First-principles data

## ordered CaTe0.8Se0.2 in Immm, No. 71
r²SCAN+rVV10 results
remark: without LO-TO splitting
highest zone-center phonon frequency: 223 cm⁻¹

## Cs3Bi2Br9 (caesium bismuth bromide) in P-3m1, No. 164, (10-11) face, top layer a half-occupied layer of Br, then CsBr, from the bulk band edges
r²SCAN+rVV10 results
surface ionization energy: 6.3 eV

## AlCa2Pt2Sn3 in Cm, No. 8
r2SCAN meta-GGA results
mean interband ε2 from 800 to 2500 nm: 25

## Al3Nb3Ti2 in Pmmm, No. 47
r2SCAN meta-GGA results
field gradient Vzz (Ti): 2.55 ×10²¹ V/m²
field gradient's asymmetry (Ti): 0.76
quadrupole coupling size (Ti): 15.2 MHz
highest NQR line (Ti): 3.06 MHz

## Li5AsSe4Cl2 in Amm2
r²SCAN+rVV10 results
net magnetic moment: 0.0 μB per atom

## RuZn5Zr6 in Cmmm, No. 65
r2SCAN meta-GGA results
reflectance (450 nm): 52 %
reflectance (550 nm): 57 %
reflectance (633 nm): 56 %
reflectance (650 nm): 56 %

## Y4MgRu3 in P4/mmm
r2SCAN meta-GGA results
shear modulus: 41.9 GPa
Young's modulus: 109 GPa
Poisson ratio: 0.30
density: 6.75 g/cm³
hydrostatic bulk modulus: 93.0 GPa
universal anisotropy index: 0.16

## ordered InSb0.75As0.25 in P-43m, No. 215
r²SCAN+rVV10 results
mean phonon frequency: 124 cm-1
Debye temperature of the mean phonon frequency: 238 K
widest phonon gap: 11 cm-1
zero point energy: 23.1 meV/atom
isochoric specific heat at 298 K: 0.214 J/(g K)

## CuNaS4SiZn in I-4, No. 82, substitutional Ni impurity at the Cu site (Ni_Cu)
the study of a defect (r²SCAN, against HSE06's band edges) results
defect's formation energy in mid-gap, under the growth that favours it: 0.52 eV

## rhombohedral RbYS2(0001) covered by 4H-CdBr2(0001) [4H polytype]
r²SCAN+rVV10 with HSE06 band edges results
valence offset (film less substrate): -3.49 eV
conduction offset (film less substrate): -2.82 eV

## Nd2NiO4 in I4/mmm, No. 139
r²SCAN+U results
electron mass (in the ab plane): 0.44 m_e
electron mass (along c): 0.57 m_e

## Ba2NpS4 in Pbam, No. 55
r²SCAN+rVV10 results
site moments (Np): 2.92 μB

## O7Pt2Sc2 in Fd-3m, No. 227
r2SCAN meta-GGA results
highest phonon frequency: 760 cm-1
mean phonon frequency: 400 cm-1
Debye temperature of the mean phonon frequency: 767 K
widest phonon gap: 47 cm-1
zero point energy: 74.3 meV/atom
isochoric specific heat at 298 K: 0.336 J/(g K)

## ordered MgFeSn0.5Ge0.5 in P4mm, No. 99, double counting: fixed, bands: pbesol, kelvin: 600
PBEsol+DMFT at 600 K with a fixed double counting results
magnetic ions' share of the states at the poorer edge of the gap by DMFT, taken as 0 if there is no gap or a wide band sets it: 0.00 %

## B3MnMo in Cmcm, No. 63
r2SCAN meta-GGA results
magnetisation: 0.55 T
spin polarisation at Fermi level: -12 %

## BiSb3Te6 in Pm, No. 6
DFT-LDA results
calculated band gap: 0.0 eV
experiment: BiSb3Te6 (alloy, R-3m): band gap = 0.17 eV (FTIR absorption edge)

## CoMgP2Ru in I-4m2, No. 119
r2SCAN meta-GGA results
quadrupole coupling size (Co): 55.5 MHz
highest NQR line (Co): 11.9 MHz
field gradient Vzz (Ru): -1.88 ×10²¹ V/m²
field gradient's asymmetry (Ru): 0.00
quadrupole coupling size (Ru): 20.9 MHz
highest NQR line (Ru): 6.28 MHz

## Ge3Te2Se in Pmmn, holes
r²SCAN with spin–orbit coupling results
remark: The undoped crystal's own electrons and holes change the coefficient by 10 μV/K or more up to 10¹⁹ per cm³ at 600 K and up to 10²⁰ at 900 K, and the second set's often at heavier doping and lower temperature too. Those values hang on the gap, and on giving electrons and holes the same relaxation time. r2SCAN usually makes a gap too narrow. HSE06 gives these bands a gap of 0.44 eV
Seebeck coefficient at 900 K (doping 1e+19 per cm³): 126 μV/K
Seebeck coefficient at 900 K (doping 1e+20 per cm³): 196 μV/K
Seebeck coefficient at 900 K (doping 1e+21 per cm³): 94 μV/K

## Cs4NpS8Y3 in R-3m, No. 166
r²SCAN+rVV10 results
nearest neighbours (Y–S): 2.77 Å
nearest neighbours (Np–S): 2.82 Å
nearest neighbours (Cs–S): 3.44 Å

## GdCl3 (gadolinium trichloride) in Cmcm, No. 63
HSE06 hybrid DFT results
calculated band gap: 4.6 eV

## GaN covered by a-GaO1.29N0.14
r²SCAN with hybrid band edges results
remark: a learned potential made the glass
hole barrier: 0.87 eV

## As4Ba3Ti in Pnma, No. 62
r²SCAN+rVV10 results
energy above hull: 26 meV/atom
cohesive energy: 4.23 eV/atom
density: 5.15 g/cm³

## Ag2HfK2Te4 in C222, No. 21
r²SCAN+rVV10 results
nearest neighbours (Hf–Te): 2.74 Å
nearest neighbours (Ag–Te): 2.80 Å
nearest neighbours (K–Te): 3.72 Å

## AuFeSb4 in P2/m, No. 10
r2SCAN meta-GGA results
net magnetic moment: 0.0 μB per atom